First-principles data

Crystal & Symmetry & System & Functional & Remark & Result & measured \\
\hline
SiTe & No. 36 & - & r2SCAN+rVV10 and r2SCAN & - & Raman shift of the strongest line 69 cm^-1; percent of the area under the Raman spectrum due to the strongest band 51; Raman efficiency (strongest line) 39000 ×10⁻⁹ per cm per sr; Raman efficiency (total) 77000 ×10⁻⁹ per cm per sr; directionally averaged high-frequency permittivity 10.67 & - \\
BaIn$_2$Te$_2$S$_2$ & No. 66 & - & r²SCAN & - & r2SCAN-calculated gap in the absence of spin-orbit effects 2.03 eV & - \\
Ca$_5$TaN$_5$ & No. 57 & - & r²SCAN & - & ΔE$_{hull}$ 0.0 meV/atom; cohesive energy per atom 5.16 eV per atom; theoretical density 4.20 g/cm3; E$_{form}$ (SOC) -1.311 eV per atom & - \\
Fe2Sb3Te & Pm & - & r²SCAN & - & minimum iron–tellurium bond distance d$_{min}$ 2.55 Å; minimum iron–antimony bond distance d$_{min}$ 2.56 Å & - \\
AgHg$_2$AlTe$_4$ & No. 121 & - & HSE06 + spin-orbit coupling & - & intrinsic conductivity normalised by the relaxation time τ at 600 K 0.0027 ×10¹⁸ per Ω m s; intrinsic conductivity normalised by the relaxation time τ at 900 K 0.051 ×10¹⁸ per Ω m s & - \\
GdMoO$_4$Cl & No. 12 & - & r2SCAN shifted to the HSE06 gap & - & long-wavelength refractive index 1.96; electronic contribution to the dielectric constant 3.84; refractive index at 589 nm 2.01; optical birefringence (λ → ∞) 0.118; Δn at 589 nm 0.130; Abbe number (ν$_d$) 28 & - \\
PtTeS/HfSe$_2$ vdW heterojunction & - & - & r2SCAN+rVV10 with HSE06 band edges & this method failed a lab check: barrier for holes & E$_v$(bottom layer) - E$_v$(top layer) 0.541 eV & - \\
triclinic Sn$_2$P$_2$O$_7$ & - & holes & r2SCAN + spin-orbit coupling & The holes are so heavy that they may hop rather than move in bands, which the calculation assumes & maximum power factor divided by relaxation time at room temperature 2.8 ×10¹⁰ W/(m K² s); maximum power factor divided by relaxation time at 600 K 2.8 ×10¹⁰ W/(m K² s); maximum power factor divided by relaxation time at 900 K 3.8 ×10¹⁰ W/(m K² s) & - \\
L11 PtCu & No. 166 & +1.6% equibiaxial strain in (10$\bar{1}$0), other strain components zero & LDA & - & D(E) averaged from about 0.2 eV below to about 0.2 eV above E$_F$ 0.409 states/eV per atom; Fermi-surface average of v$_F$ 7.704 10⁵ m/s; E(ε) − E(0) 11.10 meV/atom; average in-plane stress (tensile positive) 8.091 GPa & - \\
FeGa$_2$Cl$_8$ & No. 15 & - & r2SCAN+U+rVV10 & - & effective mass of electrons along the crystallographic b axis 9.8 m0 & - \\
beta-MoO3 & P21/c & - & r²SCAN & - & Bader volume averaged over Mo sites 9.1 Å^3; Bader volume averaged over O sites 14.8 Å^3 & - \\
Cd0.625Sn0.375Se & P63mc & random alloy & HSE06 & The cell didn't keep the structure that is given, since its atoms moved up to 2.0 Å from their sites and it was strained by 6%, so its values are those of a distorted form & calculated energy gap including spin-orbit interaction 1.51 eV & - \\
SrY$_4$Ag$_5$ & No. 123 & - & r²SCAN & - & colour parameter L* 69; colour parameter a* 12; CIELAB yellow-blue coordinate b* 4; CIELAB chroma C* 13 & - \\
chalcopyrite CdSiAs$_2$ & - & - & HSE06 & - & hole Fermi surface complexity factor (HSE06) 1.0; smallest eigenvalue of the HSE06 hole effective mass tensor 0.18 m0; m$_h$* in the heaviest direction (HSE06) 0.43 m0; HSE06 minimum direct VB1–VB2 splitting near the VBM 0.21 eV; assured hole complexity factor calculated with the HSE06 hybrid functional 1.0; assured hole DOS mass m$_{dh}$ calculated with the HSE06 hybrid functional 0.29 m0 & - \\
InSbO$_4$ & No. 14 & - & r²SCAN & - & atomic volume 12.2 Å³/atom & - \\
CoTa2O6 & P42/mnm & - & r2SCAN+D4 & - & formation energy from the elements -2.73 eV per atom & - \\
Y$_2$ScCu$_3$O$_6$ & No. 12 & - & r²SCAN & - & one-third of the trace of the high-frequency dielectric tensor 4.913; orientationally averaged refractive index in the long-wavelength limit 2.217 & - \\
CdTe$_2$ & No. 205 & - & r²SCAN & - & formation energy from the elements -0.31 eV per atom & - \\
CaGe$_4$O$_9$ & No. 5 & H at an interstitial site ($\mathrm{H_{i}}$) & HSE06 & - & (+/-) defect level above the top of the valence band 4.31 eV; (+/-) defect level below the bottom of the conduction band 0.85 eV & - \\
MgAl$_2$Se$_4$ spinel & - & (100) face & r2SCAN+rVV10 & - & E$_{surf}$ 0.58 J m-2 & - \\
Ca$_3$Cd(CO$_3$)$_4$ & No. 155 & - & HSE06 & - & calculated minimum direct band gap 5.27 eV; calculated energy gap including spin-orbit interaction 5.27 eV & - \\
TiAl(101) in contact with HfO$_2$(210) (polar orthorhombic hafnia structure) & - & - & r2SCAN+rVV10 & this method failed a lab check: a work of adhesion's change between two substrates & work of separation W$_{sep}$ 1.96 J m-2; work of adhesion (capped at twice the metal surface energy) 1.96 J m-2; contact angle (CA) 92.4 ° & - \\
Bi$_2$SeTe$_2$ & No. 160 & - & HSE06 & - & calculated energy band gap 0.86 eV & Bi2SeTe2 (kawazulite, rhombohedral tetradymite-type, R-3m): band gap = 0.3 eV (single crystal, 295 K, infrared reflectance with Kramers-Kronig analysis) \\
Y4Rh2CuGa & P4/mmm & - & r²SCAN & - & V$_{zz}$ at the Ga nucleus -1.35 ×10²¹ V/m²; gallium electric field gradient (EFG) asymmetry parameter 0.00; modulus of the gallium nuclear quadrupole coupling e²Qq/h 5.57 MHz; highest NQR transition frequency for Ga 2.79 MHz & - \\